DFT results

TiZr2In in P4/mmm, #123; PET-MAD-S 1.6 (machine-learned potential); volume 21.4 Å³ per atom
Ga2SbBi in I-42d, #122; PBEsol; volume 30.1 Å³ per atom
FeBi2TiO6 in R-3, #148, -3% biaxial strain in the (0001) plane; r2SCAN; volume 12.0 Å³ per atom
Lu2Si2O7 in C2/m, #12; optB88-vdW; volume 12.8 Å³ per atom [expt.: volume 12.51 Å³/atom (293 K, diffraction)]
AlInHgTe4 in I-4, #82; r2SCAN+rVV10; volume 33.6 Å³ per atom
Al2TeSe2 in Cc, #9; rev-vdW-DF2; volume 27.0 Å³ per atom
Zn4Cu6VTa in I4/mmm, #139, at 5 GPa; HSE06; volume 12.8 Å³ per atom
zinc-blende InN, -4.5% biaxial strain in the (110) plane; HSE06; volume 14.6 Å³ per atom [expt.: unstrained InN (P63mc): volume 15.39 Å³/atom (diffraction)]
Fe2Ta3 in I4/mmm, #139; EAM (force field); volume 15.0 Å³ per atom
TiHf2Se6 in P-31m, #162; r2SCAN+D3(BJ); volume 24.0 Å³ per atom
Y2SbS in R-3m, #166; r2SCAN+rVV10; volume 25.1 Å³ per atom
Ba2AgZn6Ga in C2/m; r2SCAN; volume 23.0 Å³ per atom
LaTaN2O in P3221; HSE06; volume 13.2 Å³ per atom
body-centered cubic Na; r2SCAN; volume 37.5 Å³ per atom [expt.: volume 37.98 Å³/atom (78 K, diffraction)]
Nb5H4S2 in I4/mmm; PBEsol; volume 11.5 Å³ per atom
ordered Ba0.5Ca0.5AgAs0.75P0.25 in Cm, #8; r2SCAN; volume 24.5 Å³ per atom